Simulation summary

crystal & symmetry & system & theory & remark & result & observed \\
\hline
FrTmHgSe3 (francium thulium mercury selenide) & Cmcm & - & r²SCAN+rVV10 & - & dNN(Hg–Se) 2.58 Å; dNN(Tm–Se) 2.86 Å; dNN(Fr–Se) 3.68 Å & - \\
Rb4KF5 (rubidium potassium fluoride) & I4/m & (100) surface plane, 8.8 Å thick film & HISS & doubtful: it includes the strain energy of another functional's geometry & surface formation energy 0.25 J/m2 & - \\
CdLiAsS4 & I-4 & - & r²SCAN+rVV10 & - & CBM effective mass 1.30 m₀ & - \\
Sm4O4Se3 & Amm2 & - & r2SCAN meta-GGA & - & bulk modulus B 92 GPa & - \\
C16H22Ce2O14P4 & P-1 & - & r²SCAN+rVV10 & - & elastic stiffness constant C44 23.0 GPa; elastic stiffness constant C55 11.4 GPa; elastic stiffness constant C66 11.6 GPa; elastic stiffness constant C14 4.0 GPa; elastic stiffness constant C15 -3.4 GPa; elastic stiffness constant C16 0.1 GPa & - \\
Mg3Y2O6 (magnesium yttrium oxide) & R3m & - & HSE06 hybrid DFT & - & calculated VBM–CBM gap 3.84 eV & - \\
Ba2CaAg3Sb4 & P-4m2 & - & r²SCAN+rVV10 & - & ε″ (interband, 0.5 eV) 1.5; ε″ (interband, 0.75 eV) 2.4; ε″ (interband, 1 eV) 2.9; ε″ (interband, 1.25 eV) 3.8; ε″ (interband, 1.5 eV) 5.0; ε″ (interband, 2 eV) 9.9 & - \\
CoRh5Ga4 & P4/mmm & - & r2SCAN meta-GGA & - & formation energy -0.58 eV atom⁻¹ & - \\
ScBa2O3F & I4mm & K_Ba, Wyckoff position 2a at (0, 0, 0), chemical potentials most favourable to the defect & r²SCAN with HSE06 band edges & further charges may be stable & formation energy at the VBM for charge state 0 1.27 eV; formation energy at the VBM for charge state -1 1.94 eV & - \\
TlCu2BSe4 & I-4 & - & r2SCAN meta-GGA & - & lattice parameter a 5.535 Å; cell parameter along the c axis 11.01 Å; ρ 6.481 g/cm3; mean nearest-neighbour distance 2.252 Å & - \\
TaS3 (tantalum sulfide) & P2_1/m & NSP calculation & r2SCAN meta-GGA & - & mean atomic volume 19.6 Å³/atom & TaS3 (C2/m): volume 19.46 Å³/atom (293 K, diffraction) \\
Ca2PbO4 & Pbam & - & r2SCAN meta-GGA & - & B/G ratio 2.00; longitudinal sound velocity vL 5.71 km s⁻¹; S-wave velocity VS 3.13 km s⁻¹; average sound velocity 3.49 km s⁻¹; Debye temperature TD 433 K; κph,min 1.2 W/mK & - \\